Within DFT-HSE06, germania (P2_1/c) is found to have a cell volume per atom of 9.1 Å3/atom. In the lab, GeO2 (P42/mnm) shows a volume of 9.21 Å³/atom (diffraction).